Crystal; Space group; lab value; Functional; Result
Y2Ni2Sn; P4/mbm; -; r2SCAN, harmonic, at constant volume; harmonic heat capacity at 298 K by r2SCAN 121.0 J/(mol K)
KScO2; R-3m; -; PET-OMAD-S (machine-learned potential); entropy at 298.15 K 83.44 J/(mol K)
B1 potassium chloride (KCl); -; linear thermal expansion coefficient = 36.6 10⁻⁶/K (300 K), Grüneisen parameter = 1.45 (halite), heat capacity = 50.6 J/(mol K) (273 K), standard entropy = 82.6 J/(mol K) (298.15 K, evaluated compilation); PBEsol; "mean linear thermal expansion coefficient at 300 K 36.48 10⁻⁶/K; mean Grüneisen parameter at 300 K 1.571; heat capacity at constant pressure at 300 K 51.02 J/(mol K); entropy at 298.15 K 82.28 J/(mol K)"
TlUVO6; P21/c; -; PET-OMat, harmonic, on a structure that the potential relaxed and DFT didn't; "ratio of the lowest phonon gap's upper edge to its lower (1 if there is no gap) by a learned potential 1.12; zero-point energy by a learned potential 59.1 meV per atom; vibrational entropy at 298 K by a learned potential 246.6 J/(mol K)"